As measured, CeRu4B4 (LuRu4B4 type, I41/acd, Z = 8) is found to have a volume of the conventional unit cell of 841.8 Å³. Ge (diamond, Fd-3m, 8 atoms per cell, table headed low temperature) was studied experimentally, and its volume of the conventional unit cell equals 181.1 Å³. As measured, C6H7O2N3 (P21/c, 72 atoms per cell, 293 K, diffraction) is found to have a volume of the conventional unit cell of 655.4 Å³. C3H4O3N (P-1, 22 atoms per cell, 293 K, diffraction) was studied experimentally, and its volume of the conventional unit cell equals 206.3 Å³. Fe3C (Pnma, 16 atoms per cell, 80 K, diffraction) was studied experimentally, and its volume of the conventional unit cell equals 154.6 Å³. As measured, Tl4HgI6 (P4nc, 22 atoms per cell, diffraction) is found to have a volume of the conventional unit cell of 819 Å³. BaZnSi (P63/mmc, Z = 2, diffraction) was studied experimentally, and its volume of the conventional unit cell equals 161.4 Å³. URu3B2 (hexagonal CeCo3B2 type, P6/mmm, Z = 1, subcell) was studied experimentally, and its volume of the conventional unit cell equals 76.87 Å³. As measured, NbSi2 (CrSi2 type, P6222, 9 atoms per cell) is found to have a volume of the conventional unit cell of 131 Å³. As measured, Y10RuAl3 (P63/mmc, 28 atoms per cell, single crystal, 293 K, single-crystal X-ray diffraction) is found to have a volume of the conventional unit cell of 764 Å³. TbNi2Al3 (HoNi2.6Ga2.4 type, P6/mmm, Z = 3) was studied experimentally, and its volume of the conventional unit cell equals 274.3 Å³. As measured, Na3VP3NO9 (P213, Z = 4, 298 K, diffraction) is found to have a volume of the conventional unit cell of 843.3 Å³. As measured, Fe3C (Pnma, 16 atoms per cell, 80 K, diffraction) is found to have a volume of the conventional unit cell of 154.6 Å³. CaClF (P4/nmm, Z = 2, diffraction) was studied experimentally, and its volume of the conventional unit cell equals 103.4 Å³. As measured, MgCr2O4 (Fd-3m, Z = 8, diffraction) is found to have a volume of the conventional unit cell of 578.6 Å³. As measured, VPb2Se2ClO8 (P21, Z = 2, 293 K, diffraction) is found to have a volume of the conventional unit cell of 440.9 Å³.